{"formula": "Ta5B6", "sg": "Cmmm", "xc": "r2SCAN", "mean CLTE (1000 K) [ppm/K]": 6.8, "mean CLTE (1300 K) [ppm/K]": 6.9}
{"formula": "Sc6MnGa2", "sg": "P-62m", "xc": "r2SCAN", "site-projected magnetic moment of Mn [Bohr magnetons]": 3.55, "site-projected magnetic moment of Ga [Bohr magnetons]": 0.07}
{"formula": "huntite-type HoAl3(BO3)4", "xc": "r2SCAN", "Al-site Vzz [×10²¹ V/m²]": -0.35, "η of the EFG at Al": 0.37, "magnitude of the Al quadrupole coupling constant [MHz]": 1.24, "max. NQR freq. (Al) [MHz]": 0.362}
{"formula": "beta-PtO2", "sg": "Pnnm", "case": "valence-band holes", "xc": "r²SCAN+SOC", "remark": "The undoped crystal's own electrons and holes change the coefficient by 10 μV/K or more up to 10¹⁸ per cm³ at 600 K and up to 10²⁰ at 900 K, and the second set's often at heavier doping and lower temperature too. Those values, of which some even have their sign reversed, hang on the gap, and on giving electrons and holes the same relaxation time. r2SCAN usually makes a gap too narrow. HSE06 gives these bands a gap of 2.04 eV", "maximum S²σ/τ at 300 K [×10¹⁰ W/(m K² s)]": 38, "maximum S²σ/τ at 600 K [×10¹⁰ W/(m K² s)]": 65, "maximum S²σ/τ at 900 K [×10¹⁰ W/(m K² s)]": 73}
{"formula": "C11b NbSi2", "xc": "r2SCAN", "shear modulus of elasticity [GPa]": 140, "modulus of elasticity [GPa]": 334, "measured": "NbSi2 (P6222): shear modulus = 153.2 GPa (single crystal, resonant ultrasound spectroscopy), Young's modulus = 362.8 GPa"}
{"formula": "BaGaB4O8(OH)·H2O", "sg": "C2/c", "xc": "r2SCAN", "atomic volume [Å³/atom]": 11, "measured": "BaGaB4H3O10 (P-1): volume = 10.69 Å³/atom (293 K, diffraction)"}
{"formula": "ScTi3N4", "sg": "P63/mmc", "case": "in the unit cell of YTi3N4", "xc": "BEEF-vdW", "near-Fermi-level density of states (DOS, window half-width ≈ 0.4 eV) [states/eV per atom]": 0.410}
{"formula": "delafossite CuCrO2", "xc": "r²SCAN0, Reuss's bound, as under hydrostatic pressure", "B0 [GPa]": 174, "measured": "bulk modulus = 156.7 GPa (powder, high-pressure X-ray diffraction)"}
{"formula": "RbCuPuCl5", "sg": "C2/c", "xc": "r²SCAN+rVV10 shifted to the HSE06 gap", "refractive index in the long-wavelength limit": 1.77, "high-frequency relative permittivity": 3.14, "refractive index at a wavelength of 589 nm": 1.84, "Δn(λ → ∞)": 0.060, "birefringence at a wavelength of 589 nm": 0.085, "Abbe number Vd": 10}
{"formula": "Ni3Ga7", "sg": "Im-3m", "xc": "r2SCAN", "reflectivity for light of wavelength 450 nm [%]": 62, "reflectivity for light of wavelength 550 nm [%]": 62, "reflectivity for light of wavelength 633 nm [%]": 58, "reflectivity for light of wavelength 650 nm [%]": 59}
{"formula": "BeSO4", "sg": "I-4", "xc": "revPBE+D3", "calculated VBM–CBM gap [eV]": 7.2}
{"formula": "La6GeSb5", "sg": "C2/m", "xc": "r²SCAN+rVV10", "density of states at the Fermi level with spin-orbit coupling [per eV per atom]": 0.43}